The ionization energy is 5.14 eV for sodium (Na) and 7.65 eV for magnesium (Mg).